Simulation summary

* Ba<sub>4</sub>In<sub>2</sub>Te<sub>2</sub>Se<sub>5</sub> (No. 127), vacant In site, growth conditions giving the lowest defect formation energy: r²SCAN+rVV10 with HSE06 band edges formation energy with Fermi level at valence band top (charge -3) 5.47 eV
* AgInSn (No. 107): PBEsol shear modulus (Hill average) 6.35 GPa, Young's modulus (Hill average) 18.45 GPa, elastic constant C11 72.59 GPa, elastic constant C12 58.66 GPa, elastic constant C13 56.15 GPa, elastic constant C33 86.48 GPa
* KBa<sub>2</sub>ReN<sub>4</sub> (No. 4): r2SCAN bulk modulus 52 GPa
* Cs<sub>2</sub>PCl<sub>6</sub> (No. 225): r²SCAN+rVV10 net magnetic moment 0.00 μB per atom
* In3GaAs2Sb2 (Pmm2): PET-OMat-S (machine-learned potential) (remark: without LO-TO splitting) highest zone-center phonon frequency 210 cm⁻¹
* Ag<sub>3</sub>Sn<sub>2</sub>Ge<sub>3</sub>P<sub>6</sub> (No. 217): r2SCAN quadrupole coupling size (Ge) 0.537 MHz, highest NQR line (Ge) 0.089 MHz, field gradient Vzz (P) 4.36 ×10²¹ V/m², field gradient's asymmetry (P) 0.84
* Ag2MoO4 (Fd-3m), on the r2SCAN+rVV10 structure: r2SCAN (remark: of the electrons alone, at long wavelengths) refractive index 2.22, birefringence 0.000
* Cu<sub>3</sub>Au<sub>4</sub>Al<sub>2</sub> (No. 12): r2SCAN permittivity at 633 nm (ε1) -11, permittivity at 633 nm (ε2) 8.5
* Cu<sub>7</sub>Si (No. 225): r2SCAN rms displacement along one axis at 0 K (Cu) 0.043 Å, rms displacement along one axis at 0 K (Si) 0.052 Å
* TaGe (P213): LDA volume 16.1 Å³ per atom
* Cd<sub>5</sub>SeS<sub>2</sub>Te<sub>2</sub> (No. 8): LDA (remark: doubtful: it includes the strain energy of another functional's geometry) energy of mixing from Cd5S3Te2 and Cd5Se3Te2 in the Imm2 structure 1.744 meV/atom
* K2CaThTe4 (P2/m): r²SCAN+rVV10 nearest neighbours (Th–Te) 3.11 Å, nearest neighbours (Ca–Te) 3.19 Å, nearest neighbours (K–Te) 3.46 Å
* La<sub>2</sub>MnNi<sub>9</sub> (No. 65): r2SCAN site moments (La) -0.09 μB, site moments (Mn) 3.59 μB
* La8Ga2Al (Immm): r2SCAN field gradient Vzz (Ga) 3.47 ×10²¹ V/m², field gradient's asymmetry (Ga) 0.08, quadrupole coupling size (Ga) 14.3 MHz, highest NQR line (Ga) 7.18 MHz, field gradient Vzz (Al) -1.51 ×10²¹ V/m², field gradient's asymmetry (Al) 0.26
* YRh<sub>2</sub>IrC (No. 123): r2SCAN calculated band gap with spin-orbit coupling 0.00 eV
* MnCrO3 (P-1), at 300 K: r²SCAN+U lattice thermal conductivity (a) 24 W/(m K), lattice thermal conductivity (b) 24 W/(m K), lattice thermal conductivity (c) 28 W/(m K)
* CoNi<sub>2</sub>Pt (No. 119): r2SCAN (remark: metallic, and in good metals electrons carry most of the heat) Debye temperature 371 K, minimum lattice thermal conductivity 1.1 W/(m K)
* C<sub>6</sub>H<sub>11</sub>NO<sub>2</sub> (No. 14): r²SCAN+rVV10 volume 7.6 Å³ per atom [expt.: volume = 8.05 Å³/atom (150 K, diffraction)]
* K2USnO6 (Fm-3m): r2SCAN volume 14.3 Å³ per atom
* Ca6GaN5 (P63/mcm), Li on Ca's site: r²SCAN with HSE06 band edges unpaired electrons (charge 0) 1, unpaired electrons (charge -1) 0.00
* orthorhombic CaVO<sub>3</sub>: r²SCAN+rVV10 formation energy -3.07 eV per atom
* SrMg<sub>9</sub>In<sub>3</sub> (No. 12): r2SCAN volume 24.5 Å³ per atom
* NaBa<sub>4</sub>Ta<sub>3</sub>O<sub>12</sub> (No. 229): HSE06+BSE binding energy of the lowest direct exciton 0.777 eV, energy of the lowest bright exciton 4.162 eV, refractive index at 589 nm with excitons 2.203
* Si-Mg-O glass (cation ratio Si:Mg = 95:5): r²SCAN+rVV10 (remark: a learned potential made the glass) density 2.243 g/cm³, Young's modulus 72.416 GPa, mean coordination of the cations 4.000, mean bond length 1.640 Å, formation energy -2.967 eV/atom